Calculated properties

Experiment gives Ba2ZnTeO6 (R-3m) a bulk modulus of 108 GPa (12-layer polytype, powder, synchrotron X-ray diffraction in a diamond anvil cell with neon). At the r2SCAN meta-GGA level, rhombohedral Ba2ZnTeO6 [R-3m] shows a linear pressure coefficient of Eg of 60.6 meV/GPa, a computed hydrostatic deformation potential of the gap (dE_g/dlnV) of -7.06 eV, a computed change in the smallest direct energy gap per unit volumetric strain of -6.91 eV and a bulk modulus of 117 GPa. According to r2SCAN meta-GGA, orthorhombic Sm3TaO7 [Cmcm] (remark: 4f levels left out) has a linear pressure coefficient of Eg of -0.7 meV/GPa, a computed hydrostatic deformation potential of the gap (dE_g/dlnV) of 0.12 eV, a computed change in the smallest direct energy gap per unit volumetric strain of 0.08 eV and a bulk modulus of 168 GPa. At the r2SCAN+rVV10 level, triclinic C8H15NO2 [P-1] shows a linear pressure coefficient of Eg of -7.3 meV/GPa, a computed hydrostatic deformation potential of the gap (dE_g/dlnV) of 0.12 eV, a computed change in the smallest direct energy gap per unit volumetric strain of 0.12 eV and a bulk modulus of 16.2 GPa. At the r2SCAN+rVV10 level, Ba(PF6)2 [P-4m2] shows a linear pressure coefficient of Eg of 110 meV/GPa, a computed hydrostatic deformation potential of the gap (dE_g/dlnV) of -1.92 eV, a computed change in the smallest direct energy gap per unit volumetric strain of -1.95 eV and a bulk modulus of 17.4 GPa.